compound	symmetry	system	theory	volume per atom [Å3/atom]	observed
C₁₂H₁₂N₂O₃S	P1̄	-	r2SCAN+rVV10	9.5	-
anatase hafnium(IV) oxide	-	-	DFT-r2SCAN	13.8	HfO2 (P21/c): volume 11.53 Å³/atom (diffraction)
Ac₂NTeF	I4̄m2	-	r2SCAN+rVV10	24.7	-
manganous iodide (MnI₂)	P3̄m1	-	optB86b-vdW	32.8	-
dibismuth tritelluride (Bi₂Te₃)	I4₁md	-	PET-OMat-S (machine-learned potential)	41.4	Bi2Te3 (R-3m): volume 33.87 Å³/atom (diffraction)
Ca₂HfBiO₆	R3	+1% [11̄00] uniaxial strain	DFT-r2SCAN	14.0	-
Cd₄Zn₂S₃Se₃	P3m1	-	DFT-PBEsol	24.4	-
B1 zirconium(III) nitride	-	+1.2% [001] uniaxial strain	revTPSS	12.1	unstrained ZrN (Fm-3m): volume 11.99 Å³/atom (diffraction)